Compound	Space group	System	Theory	Remark	Result	observed
Mg2VO4	I41/amd	-	r2SCAN+U	-	thermal pressure slope ∂Pth/∂T along a at 300 K 3.5 MPa/K; b-axis thermal pressure coefficient at 300 K 3.5 MPa/K; thermal pressure coefficient along the c axis at 300 K 3.1 MPa/K	-
AuBr6Cs	R-3	-	PET-MAD-S 1.6 (machine-learned potential)	-	heat of formation -0.69 eV atom⁻¹	-
CeU4O10	R-3m	-	r2SCAN+U	-	⟨q_Bader⟩(Ce) 2.30 e; ⟨q_Bader⟩(U) 2.67 e; ⟨q_Bader⟩(O) -1.30 e	-
B3Ca5FO9	Cm	-	vdW-DF-cx	-	lattice parameter along the a axis 8.116 angstrom; cell length b 16.042 angstrom; lattice constant c 3.520 angstrom; angle between the a and c axes 100.61 °	a = 8.129, b = 16.051, c = 3.539 Å (diffraction structure determination, on the paper's own axes)
LaAgC	C2/m	-	DFT (r2SCAN)	-	second-order elastic constant C11 130 GPa; second-order elastic constant C12 68.2 GPa; second-order elastic constant C13 53.0 GPa; second-order elastic constant C22 86.1 GPa; second-order elastic constant C23 49.6 GPa; second-order elastic constant C33 72.5 GPa	-
CuAl3As2Se2	P-4m2	electrons	HSE06 + SOC	-	(PF/τ)_max (900 K, abs(S) ≥ 100 μV/K) 50 ×10¹⁰ W/(m K² s)	-
Nb3Pt2Ru	Pmma	-	DFT (r2SCAN)	-	product of resistivity and electron mean free path along the least favourable axis 22.2 ×10⁻¹⁶ Ω m²	-
HfMnAu4	C2/m	-	DFT (r2SCAN)	-	fractional change in magnetic moment per fractional change in volume 0.26; bulk modulus (K) 144 GPa	-
CF3I3Si	C2/m	at a pressure of 4.5 GPa	HSE06+BSE	-	Eb (lowest direct exciton) 0.874 eV; n(589 nm) with excitonic effects 2.086	-
At3O4P	P2_1/m	-	r2SCAN+rVV10	-	net spin moment 0.00 μB per atom	-
Ag3F8K2	P4/mmm	-	DFT (r2SCAN)	-	partial DOS of Ag 4d states at EF per eV and Ag atom 0.61; partial DOS of F 2p states at EF per eV and F atom 0.17	-
AgAlO8S2	C2/m	-	DFT (r2SCAN)	-	second-order elastic constant C46 21.6 GPa	-
LaCu2AlSi	P4/nmm	-	DFT (r2SCAN)	metallic, and in good metals electrons carry most of the heat	K/μ 1.61; P-wave velocity VP 5.59 km/s; transverse sound velocity 3.26 km/s; average elastic wave velocity vm 3.61 km/s; θD 412 K; κL,min 0.99 W m-1 K-1	-
Co2KSe3	P2_1/m	-	DFT (r2SCAN)	-	mean atomic volume 22.0 Å3/atom	-
infinite-layer CaCuO2	-	-	r2SCAN+SOC	-	density of states N(E) averaged over approximately EF ± 0.2 eV 0.172 states/eV per atom	-
F3LiNa2	Immm	-	DFT (r2SCAN)	-	heat of formation -2.98 eV atom⁻¹	-
Hg2MgTe3	P-3m1	-	MACE-MPA-0 (machine-learned potential)	-	elastic modulus C11 44.49 GPa; elastic modulus C12 43.84 GPa; elastic modulus C13 31.33 GPa; elastic modulus C33 55.22 GPa; elastic modulus C44 -33.27 GPa	-
In3Ir (011)	Pnma	-	RPBE	-	H adsorption energy (RPBE) -0.27 eV; S adsorption energy (RPBE) -0.67 eV; DFT-RPBE ΔΔE_ads(H − S) 0.40 eV	-
amorphous antimony-selenium (34 at.% Sb and 66 at.% Se)	-	-	r2SCAN+rVV10	-	mass density ρm 5.16 g/cc	-
BaS3Si	C2/c	absolute temperature 600 K	r2SCAN+rVV10	-	lattice thermal conductivity 0.66 W m-1 K-1; lattice thermal conductivity without isotope scattering 0.67 W m-1 K-1; lattice contribution to the thermal conductivity with 100 nm grains 0.54 W m-1 K-1; lattice contribution to the thermal diffusivity 0.49 mm²/s; CV 1.37 MJ/(m³ K); heat-capacity-weighted phonon–phonon linewidth in per cent of frequency 7.9	-
Mg(0001) [P6_3/mmc]/K2O(111) [Fm-3m] interface	-	-	r2SCAN+rVV10 with HSE06 band edges	this method failed a lab check: a barrier's change between two metals on one substrate	Ec − EF at the interface 2.53 eV; EF − Ev at the interface 0.681 eV	-
ytterbium	Im-3m	-	DFT (r2SCAN)	-	Im ε_inter at ħω = 0.5 eV 69; Im ε_inter at ħω = 0.75 eV 45; Im ε_inter at ħω = 1 eV 32; Im ε_inter at ħω = 1.25 eV 26; Im ε_inter at ħω = 1.5 eV 22; Im ε_inter at ħω = 2 eV 17	-
zinc gallate	Fd-3m	temperature: 300	Boltzmann equation in PET-OMat, on a structure that the potential relaxed and DFT didn't	-	coherence fraction κC/κL at 300 K (MLIP, BTE) 4.00 %; four-phonon scattering rate normalized to the total rate for heat-carrying phonons at 300 K (BTE with MLP force constants) 4.0 %; mean free path above which phonons carry half of the heat at 300 K (Boltzmann transport, machine-learned potential) 106.7 nm; a-axis lattice thermal conductivity at 300 K (BTE, machine-learned potential) 18.44 W m-1 K-1; lattice thermal conductivity κb at 300 K from BTE calculations with an ML potential 18.44 W m-1 K-1; c-axis lattice thermal conductivity at 300 K from the Boltzmann transport equation with a machine-learned potential 18.44 W m-1 K-1	thermal conductivity 22.1 W/(m K) (spinel, single crystal, 298 K)
La3Sb4Y	Cmmm	neutral interstitial O atom (O(i)), 32-atom supercell	DFT (PBEsol)	-	density of states N(E) averaged over approximately EF ± 0.4 eV 0.207 states/eV per atom	-